Computed values

Calculations on the (100) facet of NdIrIn₂ intermetallic (Cmcm) (NdIrIn₂ termination above NdIrIn₂) with DFT (r2SCAN) yield a perpendicular relaxation of the outermost neodymium atoms away from the slab's central plane of -0.16 Å, a perpendicular relaxation of the outermost iridium atoms away from the slab's central plane of -0.18 Å and a perpendicular relaxation of the outermost indium atoms away from the slab's central plane of 0.08 Å.

Calculations on the lanthanum yttrium oxide La₅Y₃O₁₂ (I2₁2₁2₁) with DFT (r2SCAN) yield a La RMS displacement per axis at 298 K of 0.069 Å, an Y RMS displacement per axis at 298 K of 0.069 Å and an O RMS displacement per axis at 298 K of 0.085 Å.

Calculations on TiCr₂ intermetallic (Fd-3m) (at T = 300 K) with DFT (r2SCAN) (remark: metallic, and in good metals electrons carry most of the heat; the lattice part leaves out scattering by electrons, so may be too high) yield an electronic thermal conductivity from the Wiedemann–Franz law at room temperature of 52 W/m-K, a phonon thermal conductivity of 110 W/m-K, a κ_L (isotopically pure) of 140 W/m-K, a polycrystalline lattice thermal conductivity (100 nm grain size) of 51 W/m-K, a thermal diffusivity α (lattice only) of 38 mm²/s, a C_V/V of 2.78 MJ/(m³ K) and a C_v-weighted anharmonic phonon linewidth as % of frequency of 0.087.

Calculations on Sr₃CaPt intermetallic (C2/c) with r²SCAN+rVV10 yield an EFG V_zz (Ca) of 1.91 ×10²¹ V/m², an EFG asymmetry (Ca) of 0.70, an unsigned quadrupole coupling constant (QCC) of Ca of 1.89 MHz and a highest pure quadrupole resonance frequency of calcium of 0.383 MHz.

Calculations on L12 VCo₃ (+1.6% (001) biaxial strain) with DFT (LDA) yield an average volume per atom of 10.3 Å³ per atom. When unstrained VCo3 (P6/mmm) is measured, the volume is 11.21 Å³/atom (diffraction).

Calculations on Cu₂BeSiTe₄ (I-42m) (temperature: 600, bands: hse06, doping: 19) with Boltzmann transport at a constant relaxation time (r²SCAN's bands fitted to HSE06's, with spin-orbit coupling) yield a Seebeck coefficient at 600 K and a hole concentration of 10¹⁹ cm⁻³ in the constant relaxation time approximation of 307 μV K⁻¹, a transport effective mass at a hole density of 10¹⁹ cm⁻³ and 600 K of 0.45 m_0, a N_v*K* for 10¹⁹ holes/cm³ at T = 600 K of 1.3, a peak thermoelectric power factor (PF) for holes at 600 K with a constant relaxation time of 10 fs of 17.6 μW/(cm K²), a maximum p-type power factor along the best axis at 600 K (τ = 10 fs) of 18.3 μW/(cm K²) and a p-type PF_best/PF_worst at 600 K and the optimal doping for the best axis of 1.1.

With SevenNet-0 (machine-learned potential), we obtain for HZnOF (Pmn2₁) an E_f of -1.65 eV/atom.

Calculations on Hf₈Ga₂SiGe (P422) with DFT-PBEsol yield a bulk modulus B_0 of 135 GPa.

Calculations on LaMg₈Al₄ intermetallic (I4/mmm) with DFT (r2SCAN) yield a ħω_p (intraband, unscreened) of 4.83 eV, a smallest eigenvalue of the unscreened plasma frequency tensor of 3.98 eV, a lowest bulk plasmon energy of 12.12 eV, a plasmonic figure of merit −ε′/ε″ at 633 nm of 0.84, a solar absorptance at zero transmittance of 24 % and a visible light transmission (VLT) through a 10 nm film of 16 %.

Calculations on Mg₂Pb₃S₃Se₂ (Imm2) ((001)-plane biaxial strain: +2%, cell clamped out of plane) with hybrid DFT (HSE06) yield a computed band-gap energy of 1.29 eV.

With DFT (r2SCAN), we obtain for the (11-20) facet of NaMn(CN)₃ (R-3) (N (out of CN₂) termination above C, N, CN (out of CN₂), C, Na₂Mn₂, C and CN₂, from the bulk band edges) a surface ionization potential of 5.75 eV.

Calculations on the (10-12) facet of HfTi₂ intermetallic (P6/mmm) with DFT (r2SCAN) yield a surface formation energy of 2.12 J m-2.

Calculations on ordered Ga₀.₅Al₀.₅As (Pna2₁) with r²SCAN+rVV10 yield an average volume per atom of 22.6 Å³ per atom.

With DFT (r2SCAN), we obtain for Gd2Ti4O11 (C2/c) an energy above hull (E_hull) of 0.0 meV/atom, an E_coh per atom of 6.92 eV/atom and a density ρ of 5.61 g/cm^3.

With r²SCAN+D3(BJ), we obtain for the silver hafnium tungsten oxide Ag₂HfWO₆ (R-3) a lowest optical phonon frequency at Γ (imaginary shown as negative) of 72.67 1/cm, a mean high-frequency relative permittivity of 6.185, a polarization-averaged long-wavelength refractive index of 2.487 and a birefringence Δn (n_e − n_o) of -0.011.

With PET-OMAD-S (machine-learned potential), we obtain for Ag₂HgGeS₄ (I-42m) (-1% (001) biaxial strain) an E(ε) − E(0) of 0.726 meV/atom and a mean biaxial stress (tension positive) of -0.520 GPa.

Calculations on 99Ru Mössbauer spectroscopy of LaRuPF (P4/nmm) with DFT (r2SCAN) yield a δ_IS (Ru, rel. to Ru metal) of -0.37 mm/s, an e²qQ for Ru of 0.21 mm/s, an EFG V_zz (Ru) of 2.69 ×10²¹ V/m² and an EFG asymmetry (Ru) of 0.00.

With DFT (r2SCAN), we obtain for the magnesium niobium boride MgNbB₄ (P6/mmm) an E_f of -0.49 eV/atom.

With DFT (r2SCAN), we obtain for TaV3P2 (I4mm) a density ρ of 8.183 g/cm^3, an average nearest-neighbor distance of 2.472 Å, a cell parameter a of 3.511 Å, a c-axis length of 13.03 Å and an average of the 5 shortest interatomic distances from the Ta site of 2.529 Å.

With r²SCAN shifted to the HSE06 gap, we obtain for Rb₂Na₃IO₆ (C2/m) a refractive index extrapolated to infinite wavelength of 1.69, an optical dielectric constant of 2.86, a RI at 589 nm of 1.72, an optical birefringence (λ → ∞) of 0.014, a double refraction for 589 nm light of 0.015 and an Abbe number (ν_d) of 41.

Calculations on LiEuPSe₄ (Ama2) (geometry from r2SCAN plus rVV10 nonlocal correlation) with r²SCANh yield a computed lowest direct bandgap of 0.79 eV. Experimentally, it has a band gap of 2.0 eV.

Calculations on AgVO(AsO₄) (P2₁/c) with r²SCAN+U yield a conduction-band density-of-states effective mass of 9.8 m_0, an effective density of states in the conduction band at room temperature of 7.7e+20 cm^-3, a CB1–CB2 separation within the CBM spin channel of 0.00 eV, a hole effective mass of 6.4 m_0, a DOS effective mass m*_DOS (holes) of 6.8 m_0 and a VB effective density of states at room temperature of 4.4e+20 cm^-3.

Calculations on the magnesium tin oxide MgSnO₂ (I4mm) (+0.5% (100) biaxial strain) with HSE06+D3 yield a lowest optical phonon frequency at Γ (imaginary shown as negative) of 220.3 1/cm.

With DFT (LDA), we obtain for VFeCoNi (Pmmm) a magnetic moment of 0.33 μB/atom.